First-principles data

crystal & symmetry & case & theory & remark & result & measured \\
\hline
CaO₃Sn & No. 148 & antisite Ca on the Sn sublattice, in the growth limit that most favours this defect & r²SCAN with HSE06 band edges & further charges may be stable & formation energy with the Fermi level at midgap 2.80 eV & - \\
La5ZnSe4 & I4/mmm & - & r²SCAN+rVV10 & - & unscreened plasma energy of the conduction electrons 2.98 eV; lowest unscreened intraband plasma energy over electric-field directions 1.80 eV; position of the lowest plasmon resonance 11.50 eV; −ε′/ε″ (633 nm) 0.41; αs (opaque sample) 48 %; visible light transmittance of a 10 nm film 62 % & - \\
orthorhombic GeMnNi & No. 62 & - & DFT (r2SCAN) & - & logarithmic volume derivative of the magnetic moment 1.00; B 114 GPa & - \\
Ba4PdAu2 & C2/m & - & DFT (r2SCAN) & - & C46 2.2 GPa & - \\
Cu₅FePd₄ & No. 123 & - & DFT (r2SCAN) & - & Im ε_inter at ħω = 3 eV 10; Im ε_inter at ħω = 5 eV 5.1 & - \\
BiS₁₂Sb₅Sc₂ & No. 1 & - & DFT (LDA) & - & enthalpy of mixing ΔH_mix from the R3̄ end members ScBi₃S₆ and ScSb₃S₆ 1.221 meV per atom & - \\
NbTiPd2Cu2Al2 & P-4m2 & - & PET-MAD-S 1.6 (machine-learned potential) & - & arithmetic mean of the Voigt and Reuss shear moduli 43.53 GPa; Hill-averaged Young's modulus 119.6 GPa; single-crystal elastic constant C11 236.8 GPa; single-crystal elastic constant C12 88.67 GPa; single-crystal elastic constant C13 145.9 GPa; single-crystal elastic constant C33 181.7 GPa & - \\
Ba2IrInN & P4/mmm & - & r²SCAN+rVV10 & - & magnitude of e²qQ/h at the In site 22.5 MHz; highest nuclear quadrupole resonance frequency of indium 3.74 MHz; Vzz at the N nucleus -5.30 ×10²¹ V/m²; magnitude of e²qQ/h at the N site 2.62 MHz; highest nuclear quadrupole resonance frequency of nitrogen 1.97 MHz & - \\
AuHSe & No. 2 & - & r²SCAN+D3(BJ) & - & ρ 7.301 g cm⁻³; mean nearest-neighbour distance 1.869 Å; unit-cell parameter a 3.672 Å; b-axis length 6.187 Å; c 6.432 Å; average Se-site bond length (3 nearest neighbors) 2.464 Å & - \\
F₃MoO (100) surface & No. 63 & - & r²SCAN+rVV10 & the crystal distorts in a learned potential & surface semilocal EA 6.68 eV; surface ionization energy (IE) calculated with a semilocal XC functional 6.86 eV & - \\
Ag₂Ba₂Sr & No. 127 & - & DFT (r2SCAN) & - & Re(ε) at 633 nm -7.2; optical dielectric constant (imaginary part, 633 nm) 7.7 & - \\
CoF₆LiSr & No. 14 & - & r²SCAN+U shifted to the HSE06 gap & - & long-wavelength refractive index 1.50; high-frequency dielectric constant 2.26; RI at 589 nm 1.52; long-wavelength birefringence 0.025; optical anisotropy Δn (589 nm) 0.027; V-number 40 & - \\
Mg₂Pt₃Sn₂ & No. 160 & - & DFT (r2SCAN) & - & Re(ε) at 633 nm -7.3; optical dielectric constant (imaginary part, 633 nm) 13 & - \\
LiFeS2 & I-42d & - & DFT-PBEsol & - & maximum site-projected spin moment 2.880 μ_B & - \\
Au₂CrO₂ & No. 164 & biaxial ε∥ = -1%, (0001) plane & DFT-PBEsol & doubtful & density of states within about 0.2 eV of the Fermi energy 0.527 states/eV per atom & - \\
Pd₄VW & No. 123 & - & DFT-PBEsol & - & frequency of the lowest Γ-point optical mode (negative values denote imaginary frequencies) 70.77 cm^-1; e-ph resistivity at 300 K (I ∥ ab) 10.58 uOhm cm; phonon-limited resistivity along the c axis at 300 K 21.51 uOhm cm; λ 0.419; electron mean free path at 300 K 7.416 nm & - \\
AuCuNi₂ (110) surface & No. 99 & slab thickness = 7.7 Å & hybrid DFT (HSE06) & - & density of states within about 0.2 eV of the Fermi energy 0.217 states/eV per atom; degree of spin polarisation around EF -7.45 %; maximum site-projected spin moment 1.004 μ_B & - \\
Cl₅Cs₂Rh & No. 123 & - & SevenNet-0 (machine-learned potential) & without LO-TO splitting & highest optical phonon frequency at Γ 282 cm^-1 & - \\
Pd₂Zn & No. 164 & - & DFT (r2SCAN) & - & heat of formation -0.45 eV/atom & - \\
Si₀.₀₉₃₇₅Ge₀.₈₄₃₇₅Sn₀.₀₆₂₅/Ge heterojunction (substrate: Ge(001)) & - & - & HSE06 with spin–orbit coupling & - & electron barrier from the first layer into the second layer -0.00374 eV; hole barrier from the first layer into the second layer 0.0403 eV; calculated Eg(first layer) 0.679 eV; calculated Eg(second layer) 0.716 eV & - \\
monoclinic MgV₂O₆(101̄)/monoclinic Y₂SiO₅(201̄) heterointerface & - & - & r²SCAN+rVV10 with HSE06 band edges & - & hole barrier from the film into the substrate -0.402 eV; electron barrier from the substrate into the film -2.98 eV & - \\
BaNiSe2 & P4/nmm & - & DFT (r2SCAN) & - & logarithmic volume derivative of the magnetic moment 2.87; B 42.5 GPa & - \\
S₂W & No. 194 & - & r²SCAN with independent particles and HSE06's gap, at long wavelengths & - & IPA birefringence Δn(0) in the static limit 0.606; static refractive index in the independent-particle approximation 3.38 & size of the birefringence 1.31 (roughly, optically negative, for light of 1,550 nm, by spectroscopic ellipsometry, on exfoliated multilayer flakes), refractive index 2.44 (layered, uniaxial, at 1550 nm, along c, spectroscopic ellipsometry) \\
FO₇RuTa₂ & No. 65 & - & DFT (r2SCAN) & - & Ru-projected spin moment magnitude from a calculation with spin-orbit coupling 1.31 μ_B & - \\